DFT results

EuSi(PO₄)₂ [P-3, #147]
functional: HSE06
maximum atomic magnetic moment μ_max: 6.89 μB
saturation magnetisation μ_0M_s: 0.59 T
min(E_non-FM) − EFM: 0.0 meV per magnetic atom

TlUS3 [R-3]
functional: r2SCAN+rVV10
maximum atomic magnetic moment μ_max: 1.22 μB
saturation magnetisation μ_0M_s: 0.00 T

PaBeGe [P4/nmm]
functional: r2SCAN
remark: the magnetic order is undecided
maximum atomic magnetic moment μ_max: 0.46 μB
saturation magnetisation μ_0M_s: 0.00 T
magnitude of the spin polarization at the Fermi level: 0.0 %
min(E_non-FM) − EFM: -3 meV per magnetic atom

Na₃Mn₂O₅ [P1, #1]
functional: r2SCAN+U
remark: the magnetic order is undecided
maximum atomic magnetic moment μ_max: 3.40 μB
saturation magnetisation μ_0M_s: 0.78 T
min(E_non-FM) − EFM: 0.0 meV per magnetic atom

VOBrF [P4mm, #99]
functional: r2SCAN+U
maximum atomic magnetic moment μ_max: 0.75 μB
saturation magnetisation μ_0M_s: 0.00 T
min(E_non-FM) − EFM: -11 meV per magnetic atom

Ni₂CoSn [Cmcm, #63]
functional: PBEsol
maximum atomic magnetic moment μ_max: 0.94 μB
saturation magnetisation μ_0M_s: 0.00 T
magnitude of the spin polarization at the Fermi level: 0.0 %
min(E_non-FM) − EFM: -7 meV per magnetic atom

Fe3Ni [Pm-3m]
functional: r2SCAN
maximum atomic magnetic moment μ_max: 3.04 μB
saturation magnetisation μ_0M_s: 2.35 T
magnitude of the spin polarization at the Fermi level: 64 %
min(E_non-FM) − EFM: 87 meV per magnetic atom

RbNaEuNbO5 [P4/nmm]
functional: r2SCAN
maximum atomic magnetic moment μ_max: 6.04 μB
saturation magnetisation μ_0M_s: 0.00 T
min(E_non-FM) − EFM: -4 meV per magnetic atom

BeMn₃O₄ [P-43m, #215]
functional: r2SCAN
maximum atomic magnetic moment μ_max: 3.86 μB
saturation magnetisation μ_0M_s: 0.00 T
min(E_non-FM) − EFM: -305 meV per magnetic atom

Sr2TbRuO6 [P21/c]
functional: r2SCAN
remark: 4f moments left out
maximum atomic magnetic moment μ_max: 1.61 μB
saturation magnetisation μ_0M_s: 0.00 T
min(E_non-FM) − EFM: -35 meV per magnetic atom
lab value: ordered moment 4.98 μB (powder, for Tb, 10 K, neutron diffraction)

NiZr₄S₈ [C2/m, #12]
functional: r2SCAN
maximum atomic magnetic moment μ_max: 0.85 μB
saturation magnetisation μ_0M_s: 0.00 T
magnitude of the spin polarization at the Fermi level: 0.0 %
min(E_non-FM) − EFM: -12 meV per magnetic atom

CsFeTe₂ [C2/m, #12]
functional: r2SCAN+rVV10
maximum atomic magnetic moment μ_max: 3.33 μB
saturation magnetisation μ_0M_s: 0.00 T

CsNiF₄ [P4/mmm, #123]
functional: r2SCAN+U
maximum atomic magnetic moment μ_max: 0.88 μB
saturation magnetisation μ_0M_s: 0.00 T
min(E_non-FM) − EFM: -8 meV per magnetic atom

manganese(II) bromide [Pnnm, #58]
functional: r2SCAN+rVV10
maximum atomic magnetic moment μ_max: 4.45 μB
saturation magnetisation μ_0M_s: 0.00 T
min(E_non-FM) − EFM: -52.3 meV per magnetic atom
lab value: MnBr2 (trigonal, P-3m1): ordered moment 5 μB (for Mn, 1.35 K)

AlCrO2(OH)2 [Pc]
functional: PBE
maximum atomic magnetic moment μ_max: 2.34 μB
min(E_non-FM) − EFM: -38.8 meV per magnetic atom

L21 Ru₂MnGa
functional: r2SCAN
maximum atomic magnetic moment μ_max: 3.02 μB
saturation magnetisation μ_0M_s: 0.00 T
magnitude of the spin polarization at the Fermi level: 0.0 %
min(E_non-FM) − EFM: -46 meV per magnetic atom

Co₃CuBe₂Si₂ [P-4m2, #115]
functional: r2SCAN
maximum atomic magnetic moment μ_max: 0.83 μB
saturation magnetisation μ_0M_s: 0.28 T
magnitude of the spin polarization at the Fermi level: 31 %
min(E_non-FM) − EFM: 9 meV per magnetic atom

BaCl3 [P21/m]
functional: r2SCAN
maximum atomic magnetic moment μ_max: 0.69 μB
saturation magnetisation μ_0M_s: 0.09 T
magnitude of the spin polarization at the Fermi level: 51 %

CsMn₂AsPo [P4/mmm, #123]
functional: r2SCAN+rVV10
maximum atomic magnetic moment μ_max: 4.09 μB
saturation magnetisation μ_0M_s: 0.00 T
min(E_non-FM) − EFM: -319 meV per magnetic atom

Tl2PdBr4 [Pmma]
functional: r2SCAN+rVV10
maximum atomic magnetic moment μ_max: 0.98 μB
saturation magnetisation μ_0M_s: 0.00 T
min(E_non-FM) − EFM: -102 meV per magnetic atom

UCoBN [P4/nmm, #129]
functional: r2SCAN
maximum atomic magnetic moment μ_max: 1.34 μB
saturation magnetisation μ_0M_s: 0.00 T
magnitude of the spin polarization at the Fermi level: 0.0 %
min(E_non-FM) − EFM: -33 meV per magnetic atom

Ti7O10 [Cm]
functional: r2SCAN+U
maximum atomic magnetic moment μ_max: 0.75 μB
saturation magnetisation μ_0M_s: 0.04 T
magnitude of the spin polarization at the Fermi level: 57 %

lithium nickel oxide [C2/c, #15]
functional: r2SCAN
remark: the magnetic order is undecided
maximum atomic magnetic moment μ_max: 0.84 μB
saturation magnetisation μ_0M_s: 0.35 T
magnitude of the spin polarization at the Fermi level: 100 %
min(E_non-FM) − EFM: 3 meV per magnetic atom

Co₂TeO₆ [P2₁2₁2, #18]
functional: r2SCAN
maximum atomic magnetic moment μ_max: 2.89 μB
saturation magnetisation μ_0M_s: 0.00 T
min(E_non-FM) − EFM: -64 meV per magnetic atom